[experimental] Rb2MnF6 (Fm-3m, Z = 4, diffraction): volume of the unit cell = 599.1 Å³
[experimental] CaZnSO (P63mc, Z = 2): volume of the unit cell = 139.4 Å³
[experimental] NbCr2 (MgCu2 type, Fd-3m, Z = 8): volume of the unit cell = 338.8 Å³
[experimental] Ni3B7IO13 (F-43c, 192 atoms per cell, diffraction): volume of the unit cell = 1747 Å³
[experimental] CaAu2Si2 (ThCr2Si2 type, I4/mmm, 10 atoms per cell, single crystal, X-ray diffraction): volume of the unit cell = 187 Å³
[experimental] Al13Ba7 (P-3m1, Z = 1, single crystal, X-ray diffraction): volume of the unit cell = 556.3 Å³
[experimental] Pt2Si (β, Fe2P type, P-62m, Z = 3): volume of the unit cell = 128 Å³
[experimental] Mn3AgN (Pm-3m, 5 atoms per cell, diffraction): volume of the unit cell = 64.94 Å³
[experimental] MoB (Cmcm, 8 atoms per cell): volume of the unit cell = 82.01 Å³
[experimental] PuO2 (fluorite, Fm-3m, 12 atoms per cell): volume of the unit cell = 157 Å³
[experimental] Sm (rhombohedral, R-3m, 9 atoms per cell, hexagonal axes): volume of the unit cell = 298.1 Å³
[experimental] Ca2Fe2O5 (Pnma, Z = 4, 300 K, diffraction): volume of the unit cell = 451.5 Å³